First-principles data

ZrSnSSe3 in Cm, monoclinic, free-standing 2D crystal, 2 monolayers | PBE+D3(BJ) | cleaving energy: 0.40 J/m^2
YbMnSi in P4/nmm, tetragonal | r²SCAN | mass density: 7.28 g/cm3 | energy relative to the most stable decomposition products: -52 meV atom⁻¹ | atomisation energy per atom: 3.88 eV atom⁻¹ | DOS(E_F): 0.51 per eV per atom
In3STe2 in P-3m1, trigonal | GGA-PBEsol | K_0: 51 GPa
CeMg5Ru4 in P4/m | r²SCAN | net magnetization: 0.00 μ_B/atom
B3 AlAs, +0.8% (111) biaxial strain | GGA-PBEsol | min. optical phonon freq. at Γ (imag. as negative): 348.6 cm⁻¹ | mean κ_lat (T = 300 K): 71.49 W m⁻¹ K⁻¹ | basal-plane (⊥ c) lattice thermal conductivity at room temperature: 71.29 W m⁻¹ K⁻¹ | phonon thermal conductivity along the c-axis at room temperature: 71.91 W m⁻¹ K⁻¹ | Tr(κ_L)/3 at room temperature with zero isotopic mass variance: 71.49 W m⁻¹ K⁻¹ [experiment: unstrained AlAs (F-43m): thermal conductivity = 0.8 W/(cm K), or 80 W/(m K) (300 K), thermal conductivity = 0.91 W/(cm K); unstrained AlAs (zincblende, F-43m): thermal conductivity = 0.8 W/(cm K), or 80 W/(m K)]
NaBC in P6_3/mmc, hexagonal | evGW0 | calculated band gap: 1.89 eV
TaNi2 in I4/mmm | GGA-PBEsol | length of lattice vector a: 3.135 Å | c: 7.796 Å | mass density: 12.93 g/cm3 | average nearest-neighbor distance: 2.569 Å [experiment: a = 3.16, c = 7.95 Å (Cr2Al type, X-ray powder diffraction)]
W2SeTe3 in Pm, monoclinic, free-standing 2D crystal, 3 monolayers | optB88-vdW | cleaving energy: 0.46 J/m^2
Hg4ZrCl5 in Amm2 | r2SCAN+rVV10 | volume per atom: 29.6 A^3/atom
ZrTiW2N4 in I-4m2, tetragonal | SCAN (remark: doubtful: it includes the strain energy of another functional's geometry) | formation energy per atom: -0.84 eV atom⁻¹
ThNi3Pt2 in Amm2 | r²SCAN | mass density: 14.04 g/cm3 | energy relative to the most stable decomposition products: 28 meV atom⁻¹ | atomisation energy per atom: 5.86 eV atom⁻¹ | DOS(E_F): 0.70 per eV per atom
CaY2SbPo2 in P-3m1, trigonal | r2SCAN+rVV10 | volume per atom: 31.6 A^3/atom
KY2MnO5 in Immm, orthorhombic, neutral oxygen vacancy (VO), O-rich growth conditions | r2SCAN+U | ΔE_f: 3.63 eV
diamond-cubic Ge, +0.75% (001) biaxial strain | Tersoff (force field) | volume per atom: 22.9 A^3/atom [experiment: unstrained Ge (Fd-3m): volume = 22.63 Å³/atom (298 K, diffraction)]
NiPd2Cu in R-3m | r²SCAN | maximum local magnetic moment: 1.07 μ_B | μ_0M_s: 0.29 T | abs((N_↑ − N_↓)/(N_↑ + N_↓)) at E_F: 61 % | energetic preference for ferromagnetism over the lowest-lying alternative ordering: 18 meV per magnetic atom
Li2GeN2 in I4/mmm, tetragonal | r²SCAN | calculated band gap: 1.53 eV
ScYN2 in P4/nmm, tetragonal | SevenNet-0 (machine-learned potential) | volume per atom: 13.3 A^3/atom
SbTeI in P6_3mc, hexagonal | r2SCAN+rVV10 | net magnetization: 0.00 μ_B/atom
Mo3O2S7 in Amm2 | DD-r2SCANH with spin-orbit coupling | calculated band gap: 2.23 eV
Li2PdGa in F-43m, cubic | PET-OMAD-S (machine-learned potential) | volume per atom: 13.6 A^3/atom
HfCo2Si2 in I4/mmm, tetragonal | r²SCAN | hyperbolic window width ΔE: 0.00 eV | C*: 4 | CIE L*: 73 | a*: 1 | b* (yellowness/blueness): 4 | lowest principal plasma energy: 3.77 eV
Na3Mn2Sn2 in P6/mmm, double counting: fixed, kelvin: 600 | PBEsol+DMFT at 600 K with a fixed double counting, paramagnetic | DMFT bandgap E_g in the PM phase: 0.0 eV | largest screened local moment along one axis from paramagnetic DMFT: 4.3 μ_B | highest DMFT-calculated instantaneous local moment along the quantization axis: 4.33 μ_B
VMoRuGa in F-43m, cubic | GGA-PBEsol | mass density: 9.56 g/cm3 | DOS(E_F): 1.14 per eV per atom
Li2CaSc2O5 in Cm, monoclinic | HSE | net magnetization: 0.00 μ_B/atom